Simulation summary

BiGa3In3 [R-3, #148]
functional: r2SCAN meta-GGA
formation energy: 0.09 eV per atom

Ni2Al2Si [P-3m1]
functional: r2SCAN meta-GGA
formation energy: -0.59 eV per atom

H4N2O2S [Fdd2, #43]
functional: r²SCAN+rVV10
formation energy: -0.63 eV per atom
experimental value: formation enthalpy = -129.3 kcal/mol, or -0.623 eV/atom (298 K)

In2PdZr [P4/mmm, #123]
functional: vdW-DF3-opt1
formation energy: -0.46 eV per atom

Hf2ZrSi2 [P4/mbm]
functional: r2SCAN meta-GGA
formation energy: -0.85 eV per atom

strontium chlorate (Sr(ClO3)2) [Fdd2, #43]
functional: r2SCAN meta-GGA
formation energy: -0.85 eV per atom
experimental value: formation enthalpy = -0.882 eV/atom (single crystal, 298 K)

Ag2NaS4Sb [I-42m, #121]
functional: r²SCAN+rVV10
formation energy: -0.41 eV per atom

La3Au2 [I4/mmm]
functional: r2SCAN meta-GGA
formation energy: -0.68 eV per atom

CCr2Fe [Pnma, #62]
functional: r2SCAN meta-GGA
formation energy: 0.13 eV per atom

ordered Cd0.2Zn0.8Se [I4/mmm, #139]
functional: r2SCAN meta-GGA
formation energy: -0.53 eV per atom

CaInPtSn [Cmc2_1, #36]
functional: r2SCAN meta-GGA
formation energy: -0.82 eV per atom

Cs2RbNbBr8 [P2/m]
functional: r²SCAN+rVV10
formation energy: -1.44 eV per atom

BiSr5Zn2 [I4/mcm, #140]
functional: r2SCAN meta-GGA
formation energy: -0.44 eV per atom

MnN4PZn2 [I-42m, #121]
functional: r2SCAN meta-GGA
formation energy: -0.51 eV per atom

CuPuH2Cl8 [P-1]
functional: r²SCAN+rVV10
formation energy: -1.27 eV per atom

Ba2Mn2OSe2F2 [I4/mmm]
functional: r2SCAN meta-GGA
formation energy: -2.58 eV per atom

CrMo2SiN2 [P4mm]
functional: PET-OMat-S (machine-learned potential)
formation energy: -0.28 eV per atom

hexagonal magnesium diboride
functional: r2SCAN meta-GGA
formation energy: -0.18 eV per atom
experimental value: formation enthalpy = -0.1923 eV/atom (calorimetry)

Ag14AuCu [Amm2, #38]
functional: r2SCAN meta-GGA
formation energy: 0.01 eV per atom

CrCs2MgS4 [Fddd, #70]
functional: r²SCAN+rVV10
formation energy: -1.28 eV per atom

NbPt2Se3Te3 [P3m1, #156]
functional: HSE06+D3(BJ)
formation energy: -0.46 eV per atom

ordered In0.6Al0.4As0.2Sb0.8 [R3m, #160]
functional: MS0
remark: doubtful: it includes the strain energy of another functional's geometry
formation energy: -0.21 eV per atom

Al3CuY2 [P6_3/mmc, #194]
functional: r2SCAN meta-GGA
formation energy: -0.50 eV per atom

La3Ru2Y [C2/m, #12]
functional: r2SCAN meta-GGA
formation energy: -0.24 eV per atom

ClHORa [Pnma, #62]
functional: r2SCAN meta-GGA
formation energy: -2.28 eV per atom

RaCu2S2 [I4/mmm]
functional: r2SCAN meta-GGA
formation energy: -1.05 eV per atom

MoNi4Pt3 [Immm]
functional: r2SCAN meta-GGA
formation energy: -0.09 eV per atom

Cu5K2Te5 [Cmcm, #63]
functional: r2SCAN meta-GGA
formation energy: -0.44 eV per atom

MoTa7 [R-3m, #166]
functional: r2SCAN meta-GGA
formation energy: -0.04 eV per atom

Mg6IrZn [I4/mmm]
functional: optB88-vdW
remark: doubtful: it includes the strain energy of another functional's geometry
formation energy: -0.18 eV per atom

V5W2Mo [I4/mmm]
functional: r2SCAN meta-GGA
formation energy: -0.07 eV per atom

In3Se [I4/mmm]
functional: r2SCAN meta-GGA
formation energy: -0.13 eV per atom